We ran r2SCAN+U+rVV10 on CoMn3O8 in R-3m, No. 166 and found that its hole effective mass in the ab plane is 2.9 m_0 and its hole effective mass along the c axis is 10 m_0. When ZrIr3Al2 in P4/mmm, No. 123 is calculated with r2SCAN meta-GGA, the cell volume per atom is 14.8 Å^3/atom. When ScRuSn5 in P4/mmm, No. 123 is calculated with rMS-RPBEl, the cell volume per atom is 22.9 Å^3/atom. When TlMnAlF6 in P312, No. 149 is calculated with HSE06 hybrid DFT, the max. abs. magnetic moment per Mn atom (within atomic spheres) is 4.29 Bohr magnetons. When the BiSn3Se6 (001) surface in P2_1/m, No. 11 (Se termination above Bi) is calculated with r2SCAN+rVV10, the out-of-plane displacement of outer selenium atoms (positive away from the slab centre) is -0.24 Å. When the (010) surface of BaMg2S3 in Immm (7.7 Å film) is calculated with HSEsol, the surface electron affinity (EA) is 2.67 eV. We ran r2SCAN+rVV10 on BaSeF in C2/m and found that its heat capacity per unit mass at constant volume and 298 K is 0.302 J/(g K). We ran r2SCAN meta-GGA on ScPt6Sn in P4/mmm, No. 123 and found that its average Sc Bader charge is 1.73 e, its average Pt Bader charge is -0.49 e and its average Sn Bader charge is 1.22 e. When L12 uranium trialuminide is calculated with r2SCAN meta-GGA (remark: not the ground state; doubtful), the lowest ω_opt(Γ) (< 0 if imaginary) is 169.4 1/cm. When Zr2Ru in I4/mmm, No. 139 is calculated with r2SCAN meta-GGA, the plasma frequency ωp is 4.54 eV, the root mean square (RMS) electron velocity on the Fermi surface is 4.02 ×10⁵ m/s, the interconnect figure of merit ρλ is 10.4 ×10⁻¹⁶ Ω m², the ωp,min is 3.11 eV, the maximum plasma frequency is 5.11 eV and the ρλ product along the best axis is 8.34 ×10⁻¹⁶ Ω m². We ran r2SCAN meta-GGA on TaCo2Cu in P4/mmm, No. 123 (remark: With all its spins parallel, the crystal lies 4.2 meV per spin above this order in r2SCAN, which is far less than in the model. So its spins don't follow the model, and none of these values can be relied on) and found that its Néel temperature is 104 K, its mean-field critical temperature is 130 K, its Curie-Weiss temperature θCW is -372 K, its magnon bandwidth is 179 meV, its largest spin-wave velocity is 89 km/s and its lowest magnon velocity is 67 km/s. When BaSc2HfO6 in R3, No. 146 is calculated with DFT (PBEsol), the calculated Eg is 4.39 eV. When Sc2Zn16Al in R3m is calculated with r2SCAN meta-GGA, the cell volume per atom is 15.0 Å^3/atom. When β-manganese monoboride is calculated with r2SCAN meta-GGA, the maximum local magnetic moment is 2.15 Bohr magnetons, the volume magnetization μ0M is 1.46 T, the absolute spin polarisation at the Fermi level is 27 % and the energy of the lowest non-ferromagnetic order relative to the ferromagnetic state is 114 meV per magnetic atom. When it is measured, the saturation moment per atom is 0.93 μB (VSM). We ran HSE06 hybrid DFT on Ce2H2IBr3 in P3m1 and found that its calculated smallest direct gap is 4.06 eV. When holes in MgGeP2 in I-42d is calculated with HSE06 + SOC, the thermopower at 600 K for a doping level of 1e+18 cm⁻³ is 588 μV K⁻¹, the thermopower at 600 K for a doping level of 1e+19 cm⁻³ is 395 μV K⁻¹, the thermopower at 600 K for a doping level of 1e+20 cm⁻³ is 229 μV K⁻¹ and the thermopower at 600 K for a doping level of 1e+21 cm⁻³ is 107 μV K⁻¹.